Computed values

Task: estimate the G0W0@r²SCAN result for chrysoberyl (beryllium aluminum oxide) (on the r2SCAN structure).
Answer: computed band gap 10.03 eV
Experimentally, BeAl2O4 (Pnma) has a band gap of 9.0 eV (approximate value).

Task: estimate the DFT-HSE06 result for Ce3Cs3PuSe8 in R-3m, rhombohedral.
Answer: computed band gap 1.01 eV

Q: What does rSCAN give for RbKO2 in Aem2 (1 + 1 superlattice)?
A: The computed band gap is 2.74 eV.

Q: What does AM05 give for BaZn in Pnma, orthorhombic?
A: The computed band gap is 0.00 eV.

Task: estimate the DFT-r2SCAN result for Hf4IrRh5 in C2/m, monoclinic.
Answer: computed band gap 0.00 eV

Q: What does DFT-HSE06 give for a random solid solution of Mg0.257Cd0.743Te in F-43m, cubic?
A: The computed band gap is 1.98 eV.

Q: What does SCAN+rVV10 give for ordered HgS0.5Te0.5 in P-4m2, tetragonal (+3% biaxial strain in the (001) plane)?
A: The computed band gap is 0.00 eV.

Task: estimate the DFT-HSE06 result for ordered Fe2NiGe0.5Si0.5 in P-4m2, tetragonal.
Answer: computed band gap 0.00 eV

Task: estimate the DFT-r2SCAN result for Al2N3Sc in P6_3mc, hexagonal.
Answer: computed band gap 3.74 eV

Task: estimate the DFT-r2SCAN result for Al3P2Sb in I-4m2, tetragonal (+2% biaxial strain in the (001) plane, other dimensions held).
Answer: computed band gap 1.39 eV

Q: What does vdW-DF2 give for CuGe4Lu2Rh in Amm2, orthorhombic?
A: The computed band gap is 0.00 eV.

Q: What does SOGGA give for Ba3GeO in Pm-3m?
A: The computed band gap is 0.00 eV.
Experimentally, Ba3GeO (orthorhombic inverse perovskite, Pnma) has a band gap of 0.58 eV (ceramic, 300 K, diffuse reflectance).

Q: What does DFT-r2SCAN give for monoclinic silver(I) carbonate (at 12 GPa)?
A: The computed band gap is 0.92 eV.
In the lab, Ag2CO3 (P21/m) shows an optical gap of 2.36 eV (from a Tauc plot for an indirect gap, at an unstated temperature, by diffuse reflectance, on a powder).

Q: What does PBEsol+DMFT give for MoWPt4 in C2/m (-1.6% biaxial strain in the (100) plane)?
A: The computed band gap is 0.00 eV.

Task: estimate the DFT-HSE06 result for AlCuO6Te in P4_2nm, tetragonal.
Answer: computed band gap 2.20 eV

Q: What does DFT-HSE06 give for C3Sc2W in Pbam, orthorhombic?
A: The computed band gap is 0.00 eV.

Q: What does GAM give for GeClBr in C2/m (at 2 GPa)?
A: The computed band gap is 2.36 eV.

Task: estimate the DFT-HSE06 result for Mo2NbO16Y5 in P2/c, monoclinic.
Answer: computed band gap 2.89 eV

Q: What does DFT-HSE06 give for Cl4CsKPd in Pmmm, orthorhombic (+3% biaxial strain in the (001) plane)?
A: The computed band gap is 3.28 eV.

Q: What does DFT-HSE06 give for TiCu in Cmmm?
A: The computed band gap is 0.00 eV.

Q: What does v2-sregTM give for the Co3Fe4(0001) surface in R-3m, rhombohedral (5.7 Å film)?
A: The computed band gap is 0.00 eV.

Q: What does r²SCAN+rVV10 give for Rb3TaPo3Se in R3m?
A: The computed band gap is 1.42 eV.

Task: estimate the DFT-HSE06 result for ordered Cs0.75Rb0.25O2 in I-42m, tetragonal.
Answer: computed band gap 2.46 eV

Task: estimate the revTPSS result for Ti3MoAl2 in P-3m1.
Answer: computed band gap 0.00 eV